{"compound": "ZrSSe/MoSi2N4 heterobilayer", "method": "r²SCAN+rVV10 with HSE06 band edges", "CBO (ZrSSe − MoSi2N4) [eV]": -1.382}
{"compound": "Ba1 Zn2", "space_group": "C2/c, monoclinic", "method": "r2SCAN", "root-mean-square displacement of Ba along one axis at 298 K [angstrom]": 0.143, "root-mean-square displacement of Zn along one axis at 298 K [angstrom]": 0.149}
{"compound": "Fe2Ni6Ga", "space_group": "C2/m", "method": "r2SCAN", "stiffness matrix element C11 [GPa]": 308, "stiffness matrix element C12 [GPa]": 167, "stiffness matrix element C13 [GPa]": 123, "stiffness matrix element C22 [GPa]": 255, "stiffness matrix element C23 [GPa]": 156, "stiffness matrix element C33 [GPa]": 306}
{"compound": "Hf3 Nb1 Zn2", "space_group": "P4/mmm, tetragonal", "method": "r2SCAN", "formation energy per atom [eV per atom]": -0.1}
{"compound": "InTe", "space_group": "Fm-3m", "method": "BEEF-vdW", "unit-cell edge length a [angstrom]": 6.367, "experiment": "a = 6.154 Å (NaCl type, metastable, retained from high pressure, X-ray powder diffraction)"}
{"compound": "Cu1 Se3 Te1", "space_group": "P-1, triclinic", "method": "r²SCAN+rVV10", "stiffness matrix element C11 [GPa]": 33.1, "stiffness matrix element C12 [GPa]": 22.4, "stiffness matrix element C13 [GPa]": 19.9, "stiffness matrix element C22 [GPa]": 44.0, "stiffness matrix element C23 [GPa]": 13.5, "stiffness matrix element C33 [GPa]": 28.8}
{"compound": "MnPt(001)/InGaAs2(001) [zincblende (100)]", "method": "r²SCAN+rVV10", "minimum interfacial distance [angstrom]": 2.55, "interface dipole barrier [eV]": -0.55}
{"compound": "Ba3 Pt8 Zn1", "space_group": "R3m, rhombohedral", "method": "r2SCAN", "modulus of elasticity in shear [GPa]": 30.8, "modulus of elasticity [GPa]": 84.6, "negative ratio of transverse to axial strain": 0.38, "crystal density [g/cc]": 13.9, "incompressibility K [GPa]": 113, "elastic anisotropy index Aᵁ": 1.2}
{"compound": "Ca3 Ge1 Pt8", "space_group": "R3m, rhombohedral", "method": "r2SCAN", "real part of the dielectric function at 633 nm": -0.08, "optical dielectric constant (imaginary part, 633 nm)": 25}
{"compound": "Y3NiIn5", "space_group": "P-62m", "method": "PBEsol", "electronic density of states near the Fermi level (within about 0.2 eV) [states/eV per atom]": 0.355, "shear modulus (VRH average) [GPa]": 48.46, "modulus of elasticity (Hill average) [GPa]": 120.1, "single-crystal elastic constant C11 [GPa]": 132.4, "single-crystal elastic constant C12 [GPa]": 48.03, "single-crystal elastic constant C13 [GPa]": 53.77}
{"compound": "P1 Rh4 Si3", "space_group": "Pm, monoclinic", "method": "r2SCAN", "plasma frequency ω_p [eV]": 3.46, "Fermi-surface rms average of v_F [×10⁵ m/s]": 6.21, "resistivity–mean free path product (ρλ) [×10⁻¹⁶ Ω m²]": 26.5, "ω_p,min [eV]": 1.74, "largest principal value of ω_p [eV]": 5.24, "product of bulk resistivity and mean free path (ρ_0λ) along the optimal axis [×10⁻¹⁶ Ω m²]": 12.4}
{"compound": "ZrTiAs", "space_group": "I4/mmm", "system": "at 15 GPa", "method": "PBEsol", "lowest Γ-point phonon frequency excluding acoustic modes (imaginary reported as negative) [cm^-1]": 131.2}
{"compound": "Mg1 O7 P2 Sn1", "space_group": "P2_1/c, monoclinic", "method": "r2SCAN", "formation energy per atom [eV per atom]": -2.4}
{"compound": "AgInTe2(110)/HgCdTe2(100) [zincblende (110)], coincidence cell 2", "method": "r²SCAN+rVV10", "separation work [J/m2]": 0.73, "minimum distance across the interface [angstrom]": 2.78, "interface dipole potential step [eV]": 0.19}
{"compound": "B1 Co1", "space_group": "P-6m2, hexagonal", "method": "r2SCAN", "volume per atom [Å^3/atom]": 8, "experiment": "B1 Co1 (Pnma): volume = 7.86 Å³/atom (diffraction)"}
{"compound": "Cr1 Ge2 Ni9", "space_group": "P4/mmm, tetragonal", "method": "r2SCAN", "lightness (L*)": 84, "CIE 1976 a* coordinate": 0.00, "yellowness (b*)": 4, "CIELAB chroma": 4}
{"compound": "Cr1 Fe3 Pt12", "space_group": "P4/mmm, tetragonal", "method": "r2SCAN", "net spin moment [Bohr magnetons per atom]": 0.0}
{"compound": "Ag2 As1 S4 Tl1", "space_group": "I222, orthorhombic", "method": "r²SCAN shifted to the HSE06 gap", "computed absorption threshold measured from the band-gap energy [eV]": 0.80, "direct optical absorption onset E_onset at 10 μm⁻¹ [eV]": 2.97, "α_direct at λ = 589 nm [per μm]": 0.061, "ideal solar cell efficiency η (thickness L = 0.5 μm, direct absorption) [%]": 9.0}
{"compound": "Fe1 Pd4 W1", "space_group": "P4/mmm, tetragonal", "method": "r2SCAN", "max. atomic-sphere spin moment m_s [Bohr magnetons]": 3.36}
{"compound": "Nb1 Ta11", "space_group": "Cmmm, orthorhombic", "method": "r2SCAN", "unscreened free-electron (Drude) plasma energy [eV]": 7.74, "smallest principal value of unscreened ħω_p [eV]": 7.44, "plasmonic quality factor −ε_1/ε_2 at 633 nm": 0.68, "total solar absorptance of an opaque surface [%]": 32, "visible light transmittance of a 10 nm film [%]": 45, "average interband dielectric loss factor ε″ over the 800–2500 nm band": 7.7}
{"compound": "Ge1 Pt1 Si1", "space_group": "P2_1/c, monoclinic", "method": "HSE06", "computed band gap [eV]": 0.0}
{"compound": "Cs5 F2 S4 Sb1", "space_group": "Amm2, orthorhombic", "system": "Sb-121 Mossbauer data", "method": "r²SCAN+rVV10", "Sb Mössbauer isomer shift with respect to InSb [mm/s]": 3.03, "signed quadrupole coupling constant (QCC) of Sb [mm/s]": 0.55, "antimony electric field gradient (V_zz) [×10²¹ V/m²]": 1.26, "EFG asymmetry parameter η at the Sb site": 0.98}
{"compound": "As1 Br1 C1 F6 N1 S3", "space_group": "P-1, triclinic", "method": "r²SCAN+rVV10", "absolute value of eQV_zz/h at the bromine nucleus [MHz]": 651, "highest-frequency Br NQR line [MHz]": 327}
{"compound": "Ba6 I3 P1 Se2", "space_group": "C2/m, monoclinic", "method": "r²SCAN+rVV10", "formation energy per atom [eV per atom]": -1.9}